Crystal & Space group & System & Functional & Volume [Å³/atom] & measured \\
\hline
Hg2CdZnS4 & I-42m & - & r2SCAN+rVV10 & 23.7 & - \\
Mg7S5SeTe & R3m & - & PET-OMat-S (machine-learned potential) & 25.0 & - \\
KCaBiI6 & P312 & - & DFT-PBEsol & 45.0 & - \\
AgBiS2 & C2/c & - & DFT-r2SCAN & 23.6 & AgBiS2 (P-3m1): volume 22.79 Å³/atom (diffraction) \\
CaZnGa & P63/mmc & - & DFT-r2SCAN & 21.1 & - \\
ordered Hf0.5Zr0.5O2 & P21 & (4+4) SL & DFT-HSE06 & 11.2 & - \\
PdAgZnAl & F-43m & - & optB88-vdW & 15.5 & - \\
Ir2PdZn4 & I4/mmm & - & DFT-r2SCAN & 15.0 & - \\
LaY2In9 & P4/mmm & - & DFT-r2SCAN & 25.4 & - \\
RbLiH2Br2Cl2 & C2 & +2.4% [010] uniaxial strain & SevenNet-0 (machine-learned potential) & 28.1 & - \\
Mg4HfPd5 & P4/mmm & - & DFT-r2SCAN & 16.3 & - \\
FePt3B2 & Fmm2 & - & DFT-PBEsol & 11.4 & - \\
Pd3Sn & Pmmn & - & r2SCAN+rVV10 & 15.8 & Pd3Sn (Pm-3m): volume 15.71 Å³/atom (diffraction) \\
U2Zr & P6/mmm & - & DFT-HSE06 & 20.5 & - \\
Ba3LaO4 & C2/m & -3% biaxial strain parallel to (001) & HISS & 18.9 & - \\
Eu6IO12 & R-3 & - & DFT-r2SCAN & 14.7 & - \\